rSCAN predicts that CoNi2Si3 (cobalt nickel silicide) (#11) (remark: doubtful: it includes the strain energy of another functional's geometry) has an E_f of -0.4 eV per atom. r2SCAN+U gives SrCaMnTiO6 (#4) an E_f of -3.0 eV per atom. PET-MAD-S 1.6 (machine-learned potential) gives In2B2P3Sb (#160) an E_f of 0.0 eV per atom. DFT (r2SCAN) gives intermetallic HfTa2W3 (#164) an E_f of 0.1 eV per atom. OFR2 gives intermetallic TiAg2 (#191) (remark: doubtful: it includes the strain energy of another functional's geometry) an E_f of 0.1 eV per atom. Experimentally, Co2Si (Pnma) has a formation enthalpy of -27.6 kcal/mol (298 K, listed as formation energy). DFT (r2SCAN) predicts that orthorhombic dicobalt silicide has an E_f of -0.3 eV per atom. DFT (r2SCAN) gives intermetallic YTaRu2 (#123) an E_f of -0.5 eV per atom. DFT (r2SCAN) predicts that intermetallic Zr2Co3Al (#194) has an E_f of -0.3 eV per atom. MS-PBEl predicts that ordered FeCo2Al0.5In0.5 (#129) (remark: doubtful: it includes the strain energy of another functional's geometry) has an E_f of -0.2 eV per atom. r2SCAN+U predicts that Ca15Cu16VO32 (Fmm2) has an E_f of -2.0 eV per atom. DFT (r2SCAN) gives intermetallic Fe2NiPt8 (#12) an E_f of -0.2 eV per atom. r2SCAN+rVV10 predicts that Cd4(OH)S3Cl (#11) has an E_f of -1.0 eV per atom. DFT (r2SCAN) gives Ag2ZnSiTe4 (#82) an E_f of -0.2 eV per atom. DFT (r2SCAN) predicts that PtSc7B24O48 (#1) has an E_f of -2.7 eV per atom. MS-PBEl predicts that Mn3Bi (Cmcm) (remark: doubtful: it includes the strain energy of another functional's geometry) has an E_f of 0.2 eV per atom. r2SCAN+U gives Sr2YCu3O6 (P4/mmm) an E_f of -2.2 eV per atom. DFT (r2SCAN) gives Sr2ZnO3 (strontium zinc oxide) (#62) an E_f of -2.5 eV per atom. DFT (r2SCAN) predicts that Sr3MoO6 (strontium molybdenum oxide) (#12) has an E_f of -2.8 eV per atom. In the lab, NaTaO3 (orthorhombic perovskite, Pnma) shows a formation enthalpy of -1378 kJ/mol (powder, 298 K, oxide melt solution calorimetry with thermochemical cycle). MACE-MPA-0+D3(BJ) (machine-learned potential) predicts that sodium metatantalate (#63) has an E_f of -2.9 eV per atom. DFT (r2SCAN) gives intermetallic Y11Rh4Ga9 (#65) an E_f of -0.8 eV per atom. DFT (r2SCAN) predicts that HgIn4Sb4S (#160) has an E_f of -0.2 eV per atom. DFT (r2SCAN) predicts that Cs2UNb3O12 (cesium uranium niobium oxide) (#166) has an E_f of -2.8 eV per atom. DFT (r2SCAN) gives intermetallic Ba2AgAu (#26) an E_f of -0.5 eV per atom. As measured, FePt3 (Pm-3m) has a formation enthalpy of -82.6 kJ/mol. DFT (r2SCAN) gives intermetallic FePt3 (#139) an E_f of -0.2 eV per atom.